Q: What does r2SCAN give for scheelite-type HfSiO4 (-1.2% biaxial strain in the (110) plane)?
A: The calculated smallest direct gap is 5.569 eV.

Q: What does HSE06 give for Cu2ZnGeTe4 (Ama2, #40) (+1.5% uniaxial strain along [010], other dimensions held)?
A: The calculated smallest direct gap is 0.319 eV.

Q: What does HSE06 give for Ga3PSb2 (P3m1) (on the lattice of Ga3PAs2) (remark: doubtful)?
A: The calculated smallest direct gap is 0.288 eV.

Q: What does LDA give for YVO4 (Cmcm, #63)?
A: The calculated smallest direct gap is 3.340 eV.
Experiment gives YVO4 (zircon, I41/amd) a band gap of 3.8 eV (single crystal, optical absorption and reflectance).